{"formula": "NaC", "sg": "I41/acd, no. 142", "xc": "PBE", "formation energy per atom [eV/atom]": 0.22, "lab value": "formation enthalpy 4.1 kcal/mol for Na2C2, or 0.0444 eV/atom"}
{"formula": "Cs2MgBrCl3", "sg": "Pnma, no. 62", "xc": "an optimally tuned hybrid with spin-orbit coupling", "calculated band gap Eg [eV]": 8.37}
{"formula": "Na2HgO2", "sg": "I4/mmm, no. 139", "xc": "SevenNet-l3i5 (machine-learned potential)", "cell volume per atom [A^3/atom]": 16.3, "lab value": "volume 15.49 Å³/atom (diffraction)"}
{"formula": "CrOBr", "sg": "Pmmn, no. 59", "xc": "r2SCAN+rVV10", "density ρ [g/cc]": 4.73, "E_hull (compound itself excluded from the hull) [meV/atom]": 63, "atomization energy per atom [eV/atom]": 4.49}
{"formula": "TaS", "sg": "P-6m2", "case": "(11-20) surface, 9.8 Å film", "xc": "BLYP", "remark": "doubtful: it includes the strain energy of another functional's geometry", "surface energy σ [J/m²]": 0.65}
{"formula": "6R-TaSe2", "sg": "R3m", "xc": "optB86b-vdW", "sliding energy barrier [meV Å⁻²]": 2.60, "sliding energy barrier (higher value if there are two interlayer gaps) [meV Å⁻²]": 3.32}
{"formula": "Ti2HfCN2", "sg": "I4mm, no. 107", "xc": "LDA", "remark": "doubtful: it includes the strain energy of another functional's geometry", "formation energy per atom [eV/atom]": -1.98}
{"formula": "Cs18Cu5O6Te6", "sg": "P1, no. 1", "xc": "r²SCAN", "calculated minimum direct energy gap [eV]": 1.05}
{"formula": "CoFeF6", "sg": "P21/c, no. 14", "xc": "r2SCAN+U", "calculated minimum direct energy gap [eV]": 2.43}
{"formula": "Zr5Ti9S28", "sg": "C2/m, no. 12", "xc": "r2SCAN+rVV10", "magnetic moment [μB/atom]": 0.00}
{"formula": "GaSe", "case": "free-standing 2D crystal", "xc": "r2SCAN+D3(BJ)", "calculated Eg^dir [eV]": 2.652}
{"formula": "ordered TiGe0.5Si1.5", "sg": "C2, no. 5", "xc": "PBEsol", "near-Fermi-level density of states (DOS, window half-width ≈ 0.2 eV) [states/eV per atom]": 0.372}
{"formula": "Li5In2Te", "sg": "P3m1, no. 156", "xc": "r2SCAN+rVV10", "calculated band gap Eg [eV]": 0.00}
{"formula": "Ta4GeB4C", "sg": "R3m", "xc": "r²SCAN", "density ρ [g/cc]": 12.83, "E_hull (compound itself excluded from the hull) [meV/atom]": 84, "atomization energy per atom [eV/atom]": 7.44, "total DOS at the Fermi energy [per eV per atom]": 0.44}
{"formula": "SnO", "sg": "Cmc21", "xc": "HSE06@PBE", "calculated band gap Eg [eV]": 2.09, "lab value": "SnO (P4/nmm): band gap 0.7 eV"}
{"formula": "delta-Al3Ni2", "sg": "P-3m1", "case": "+3% uniaxial strain along [0001]", "xc": "EAM (force field)", "E(ε) − E(0) [meV/atom]": 3.544, "uniaxial stress (+ tensile, − compressive) [GPa]": 2.364}
{"formula": "Rb2LiWBr6", "sg": "P-6m2, no. 187", "xc": "r²SCAN", "cell volume per atom [A^3/atom]": 31.0}
{"formula": "LuMoO4(IO3)", "sg": "P-1, no. 2", "xc": "r2SCAN+D4", "density ρ [g/cc]": 5.04}
{"formula": "Pt3Cd", "sg": "Cmmm", "xc": "r²SCAN", "magnetic moment [μB/atom]": 0.00}
{"formula": "KLiZnS2", "sg": "P3m1, no. 156", "xc": "r²SCAN", "me* [mₑ]": 0.27}
{"formula": "GdZnSi", "sg": "I-4m2", "xc": "r²SCAN", "formation energy per atom [eV/atom]": -0.66}
{"formula": "K2Ca4USi4O16", "sg": "P-1, no. 2", "xc": "r²SCAN", "remark": "without LO-TO splitting", "maximum zone-center phonon frequency (no LO-TO splitting) [cm⁻¹]": 1059}
{"formula": "LaRuNH2", "sg": "P4/mmm, no. 123", "xc": "r²SCAN", "formation energy per atom [eV/atom]": -0.69}
{"formula": "InNbS2", "sg": "P-6m2, no. 187", "xc": "PBE", "density ρ [g/cc]": 5.28, "E_hull (compound itself excluded from the hull) [meV/atom]": -7, "atomization energy per atom [eV/atom]": 4.77, "total DOS at the Fermi energy [per eV per atom]": 0.41}
{"formula": "NaSnP", "sg": "R3m, no. 160", "xc": "r2SCAN+rVV10", "minimum optical vibrational frequency [cm⁻¹]": 101, "highest Γ-point phonon frequency including LO–TO splitting [cm⁻¹]": 327, "frequency of Na vibrating in phase with its periodic images [cm⁻¹]": 131}
{"formula": "3R-MoSe2", "case": "free-standing 2D crystal, 5 layers thick", "xc": "PET-OMat-S+D3(BJ) (machine-learned potential)", "cleavage energy Ecl [J/m²]": 0.53}
{"formula": "SrCdS2", "sg": "R-3m, no. 166", "xc": "r²SCAN", "cell volume per atom [A^3/atom]": 23.6}
{"formula": "ordered Mg0.5Zn0.5O", "sg": "P-4m2, no. 115", "case": "+0.75% isotropic strain within the (001) plane", "xc": "optB88-vdW", "calculated band gap Eg [eV]": 2.06, "lab value": "Mg0.5Zn0.5O (alloy): band gap 4.5 eV (film, metastable solid solution)"}
{"formula": "rhombohedral CdSnO3", "xc": "r2SCAN+U", "magnetic moment [μB/atom]": 0.00}
{"formula": "ZrCoH3", "sg": "Cmcm, no. 63", "case": "element: H", "xc": "a learned potential, harmonic, on a structure that the potential relaxed and DFT didn't", "lowest zone-center optical phonon frequency (MLIP, imaginary shown as negative) [cm⁻¹]": 147, "highest zone-centre mode wavenumber from an ML force field neglecting LO/TO splitting [cm⁻¹]": 1493, "lowest cell-doubling zone-boundary phonon frequency (MLIP, imaginary modes shown as negative) [cm⁻¹]": 90, "MLIP minimum phonon frequency ω_min (negative if imaginary, otherwise 0) [cm⁻¹]": 0, "highest phonon wavenumber calculated with a machine-learning force field [cm⁻¹]": 1502, "average phonon frequency from a machine-learning interatomic potential [cm⁻¹]": 757}
{"formula": "fluorite-type NbH2", "sg": "Fm-3m, no. 225", "case": "[001] axis strained uniaxially by +2.4%", "xc": "PET-OMat-S (machine-learned potential)", "remark": "without LO-TO splitting", "maximum zone-center phonon frequency (no LO-TO splitting) [cm⁻¹]": 1284}
{"formula": "Sr2Si", "sg": "Pnma, no. 62", "xc": "PET-OMAD-S (machine-learned potential)", "B0 [GPa]": 29}